Computed values

With PBEsol+DMFT, we obtain for iron(II) sulfide (FeS) (P-6m2) (at 3 GPa) (remark: not the ground state) a linear specific heat coefficient γ of 36.18 mJ/(mol K²). Experiment gives FeS (P4/nmm) a Sommerfeld coefficient of 3.8 mJ/(mol K²) (from 0.4 to 15 K, from the heat capacity, on crystals).

Calculations on G-phase Al12Mn with PBEsol+DMFT yield a linear specific heat coefficient γ of 7.62 mJ/(mol K²).

With r2SCAN meta-GGA, we obtain for MgRh2Zn8 (C2/m) an energy above hull (E_hull) of 85 meV/atom, a crystal binding energy relative to isolated atoms of 2.47 eV/atom, a density of states at the Fermi level of 0.28 per eV per atom, a bare linear specific-heat coefficient γ_b of 7.2 mJ/(mol K²) and a mass density of 7.76 g cm⁻³.

With r2SCAN+rVV10, we obtain for a-Zr-Ta-Hf-Si-O (cation ratio Zr:Ta:Hf:Si = 43:37:13:7) (remark: a learned potential made the glass) a S_vib(300 K) of 2.33 k_B per atom and a zero-point vibrational energy of 71.8 meV/atom.

With r2SCAN meta-GGA, we obtain for AgAu8Zn2 (C2/m) an energy above hull (E_hull) of 12 meV/atom, a crystal binding energy relative to isolated atoms of 3.13 eV/atom, a density of states at the Fermi level of 0.27 per eV per atom, a bare linear specific-heat coefficient γ_b of 6.9 mJ/(mol K²), a mass density of 16.21 g cm⁻³ and a formation energy with SOC of -0.116 eV/atom.

Calculations on amorphous antimony-phosphorus-tellurium (30 at.% Sb, 8 at.% P and 62 at.% Te) with r2SCAN+rVV10 (remark: a learned potential made the glass) yield a S_vib(300 K) of 5.91 k_B per atom and a zero-point vibrational energy of 18.9 meV/atom.

With r2SCAN meta-GGA, we obtain for Zr4In2N (I41/amd) an energy above hull (E_hull) of 52 meV/atom, a crystal binding energy relative to isolated atoms of 5.45 eV/atom, a density of states at the Fermi level of 0.42 per eV per atom, a bare linear specific-heat coefficient γ_b of 6.93 mJ/(mol K²) and a mass density of 7.38 g cm⁻³.

Calculations on Sr2NbO4 (I4/mmm) (on the lattice of Ba2NbO4) with PBEsol+DMFT yield a linear specific heat coefficient γ of 16.954 mJ/(mol K²).

With r2SCAN meta-GGA, we obtain for Sr3Ag4Sn4 (Immm) an energy above hull (E_hull) of 73 meV/atom, a crystal binding energy relative to isolated atoms of 3.13 eV/atom, a density of states at the Fermi level of 0.49 per eV per atom, a bare linear specific-heat coefficient γ_b of 12.6 mJ/(mol K²), a mass density of 6.43 g cm⁻³ and a formation energy with SOC of -0.416 eV/atom.

With r2SCAN meta-GGA, we obtain for L21 GaNi2Ta an energy above hull (E_hull) of 37 meV/atom, a crystal binding energy relative to isolated atoms of 5.39 eV/atom, a density of states at the Fermi level of 0.48 per eV per atom, a bare linear specific-heat coefficient γ_b of 4.48 mJ/(mol K²), a mass density of 11.77 g cm⁻³ and a formation energy with SOC of -0.367 eV/atom.

With r2SCAN+rVV10, we obtain for a-Si-La-Zr-O (cation ratio Si:La:Zr = 69:25:6) (remark: a learned potential made the glass) a S_vib(300 K) of 2.07 k_B per atom and a zero-point vibrational energy of 90.3 meV/atom.

With r2SCAN meta-GGA, we obtain for Al3Nb3NiSi2 (P-62m) an energy above hull (E_hull) of 61 meV/atom, a crystal binding energy relative to isolated atoms of 5.47 eV/atom, a density of states at the Fermi level of 0.19 per eV per atom, a bare linear specific-heat coefficient γ_b of 4.05 mJ/(mol K²) and a mass density of 5.99 g cm⁻³.

Calculations on Mg4S5Sc (I4/mmm) with r2SCAN meta-GGA yield an energy above hull (E_hull) of 41 meV/atom, a crystal binding energy relative to isolated atoms of 4.29 eV/atom, a density of states at the Fermi level of 0.16 per eV per atom, a bare linear specific-heat coefficient γ_b of 3.9 mJ/(mol K²) and a mass density of 2.84 g cm⁻³.

With PBEsol+DMFT, we obtain for Ni2PdS4 (Cmmm) (at 3 GPa) a linear specific heat coefficient γ of 11.830 mJ/(mol K²).

With PBEsol+DMFT, we obtain for AlTaTi (P4/nmm) a linear specific heat coefficient γ of 7.428 mJ/(mol K²).

With PBEsol+DMFT, we obtain for Co7FeSnTa3 (R3m) a linear specific heat coefficient γ of 60.59 mJ/(mol K²).

Calculations on a (110) slab of Co4Pt (I4/m) (thickness t = 4.0 Å) with PBEsol+DMFT yield a linear specific heat coefficient γ of 189.70 mJ/(mol K²).

Calculations on CoGd2Sn4 (Amm2) with r2SCAN meta-GGA yield an energy above hull (E_hull) of 35 meV/atom, a crystal binding energy relative to isolated atoms of 4.18 eV/atom, a density of states at the Fermi level of 0.45 per eV per atom, a bare linear specific-heat coefficient γ_b of 7.49 mJ/(mol K²), a mass density of 8.34 g cm⁻³ and a formation energy with SOC of -0.496 eV/atom.

Calculations on C5NbSi4 (P3m1) with PBEsol+DMFT yield a linear specific heat coefficient γ of 12.60 mJ/(mol K²).

With r2SCAN meta-GGA, we obtain for CoIr4Rh4 (I4/mmm) an energy above hull (E_hull) of 24 meV/atom, a crystal binding energy relative to isolated atoms of 6.11 eV/atom, a density of states at the Fermi level of 1.05 per eV per atom, a bare linear specific-heat coefficient γ_b of 22.23 mJ/(mol K²), a mass density of 16.74 g cm⁻³ and a formation energy with SOC of -0.017 eV/atom.

With r2SCAN meta-GGA, we obtain for ScMgZrTi (P4mm) an energy above hull (E_hull) of 66 meV/atom, a crystal binding energy relative to isolated atoms of 3.99 eV/atom, a density of states at the Fermi level of 0.76 per eV per atom, a bare linear specific-heat coefficient γ_b of 7.16 mJ/(mol K²) and a mass density of 3.95 g cm⁻³.

Calculations on Ca2GaGe3Ir4 (P-4m2) with r2SCAN meta-GGA yield an energy above hull (E_hull) of 18 meV/atom, a crystal binding energy relative to isolated atoms of 5.43 eV/atom, a density of states at the Fermi level of 0.39 per eV per atom, a bare linear specific-heat coefficient γ_b of 9.1 mJ/(mol K²), a mass density of 10.53 g cm⁻³ and a formation energy with SOC of -0.695 eV/atom.

With r2SCAN meta-GGA, we obtain for MoNi2Pt6 (C2/m) an energy above hull (E_hull) of 40 meV/atom, a crystal binding energy relative to isolated atoms of 5.62 eV/atom, a density of states at the Fermi level of 0.87 per eV per atom, a bare linear specific-heat coefficient γ_b of 18.45 mJ/(mol K²), a mass density of 17.91 g cm⁻³ and a formation energy with SOC of -0.166 eV/atom.

With PBEsol+DMFT, we obtain for molybdenum diarsenide (MoAs2) (Cmc21) (ε_biax = -1% in the (001) plane) a linear specific heat coefficient γ of 1.596 mJ/(mol K²).

With DFT (PBEsol), we obtain for GeSiW (I4mm) a frequency of the lowest Γ-point optical mode (negative values denote imaginary frequencies) of 185.6 cm⁻¹, an average linear thermal expansion coefficient at 300 K of 7.527 ppm/K, an in-plane (⊥ c) coefficient of linear thermal expansion at 300 K of 6.601 ppm/K, a CTE ∥ c at 300 K of 9.377 ppm/K, a heat-capacity-weighted average of the mode Grüneisen parameters at 300 K of 1.794 and an isobaric heat capacity C_p at T = 300 K of 68.58 J/(mol K).

With r2SCAN meta-GGA, we obtain for FePS (Pmn21) an isochoric heat capacity C_V at T = 50 K of 3.3 J/(mol K), an isochoric heat capacity C_V at T = 100 K of 19.8 J/(mol K), an isochoric heat capacity C_V at T = 200 K of 49.2 J/(mol K), an isochoric heat capacity C_V at T = 298 K of 61.2 J/(mol K), an isochoric heat capacity C_V at T = 600 K of 71.1 J/(mol K) and an isochoric heat capacity C_V at T = 1000 K of 73.5 J/(mol K).

Calculations on CoGeSc2Si (C2/m) with PBEsol+DMFT yield a linear specific heat coefficient γ of 8.280 mJ/(mol K²).

With PBEsol+DMFT, we obtain for CGaMo2 (R-3m) (same cell size and shape as Cr2GaC) a linear specific heat coefficient γ of 10.324 mJ/(mol K²).

Calculations on L21 CuNi2Sn (temperature: 300) with PET-MAD, anharmonic (SCPH), at 300 K, on a structure that the potential relaxed and DFT didn't yield a mean atomic volume at 300 K by SCPH with a machine-learned force field (MLFF) of 13.15 Å^3/atom and a SCPH vibrational entropy S_vib at 300 K (MLIP) of 141.2 J/(mol K). Measurements on it find a volume of 13.05 Å³/atom (diffraction).

With r2SCAN meta-GGA, we obtain for yttrium fluoroselenide (YSeF) (P21/m) a S_vib(50 K) of 9.9 J/(mol K), a S_vib(100 K) of 32.4 J/(mol K), a S_vib(200 K) of 69.9 J/(mol K), a S_vib(298 K) of 96.3 J/(mol K), a S_vib(600 K) of 146.1 J/(mol K) and a S_vib(1000 K) of 183.9 J/(mol K).

Calculations on CaIrP2Rh (C2/m) with r2SCAN meta-GGA yield an energy above hull (E_hull) of 87 meV/atom, a crystal binding energy relative to isolated atoms of 5.26 eV/atom, a density of states at the Fermi level of 0.39 per eV per atom, a bare linear specific-heat coefficient γ_b of 4.55 mJ/(mol K²), a mass density of 7.45 g cm⁻³ and a formation energy with SOC of -0.965 eV/atom.

With r2SCAN meta-GGA, we obtain for AuPtZn4 (C2/m) an energy above hull (E_hull) of 55 meV/atom, a crystal binding energy relative to isolated atoms of 2.81 eV/atom, a density of states at the Fermi level of 0.29 per eV per atom, a bare linear specific-heat coefficient γ_b of 4.08 mJ/(mol K²), a mass density of 12.38 g cm⁻³ and a formation energy with SOC of -0.311 eV/atom.